## Al3RhScY2Ge2 in #38
r2SCAN results
formation energy relative to the convex hull: 6 meV atom⁻¹
crystal binding energy relative to isolated atoms: 4.97 eV/atom
total density of states (TDOS) at E_F: 0.28 per eV per atom
bare Sommerfeld coefficient: 5.94 mJ/(mol K²)
density: 5.39 g/cm^3

## Ni2Y5Se2 in #64
r2SCAN results
formation energy relative to the convex hull: 76 meV atom⁻¹
crystal binding energy relative to isolated atoms: 4.91 eV/atom
total density of states (TDOS) at E_F: 0.70 per eV per atom
bare Sommerfeld coefficient: 14.85 mJ/(mol K²)
density: 5.77 g/cm^3

## Ti2HfScSb2 in #107
r2SCAN results
formation energy relative to the convex hull: 6 meV atom⁻¹
crystal binding energy relative to isolated atoms: 4.84 eV/atom
total density of states (TDOS) at E_F: 0.46 per eV per atom
bare Sommerfeld coefficient: 6.60 mJ/(mol K²)
density: 7.56 g/cm^3
formation enthalpy with spin-orbit coupling: -0.694 eV/atom

## CeSb2 (cerium diantimonide) in #64
r²SCAN+rVV10 results
formation energy relative to the convex hull: 0.0 meV atom⁻¹
crystal binding energy relative to isolated atoms: 4.26 eV/atom
total density of states (TDOS) at E_F: 0.57 per eV per atom
bare Sommerfeld coefficient: 3.99 mJ/(mol K²)
density: 7.25 g/cm^3
formation enthalpy with spin-orbit coupling: -0.954 eV/atom
lab value: Sommerfeld coefficient = 50.1 mJ/(mol K²) (roughly)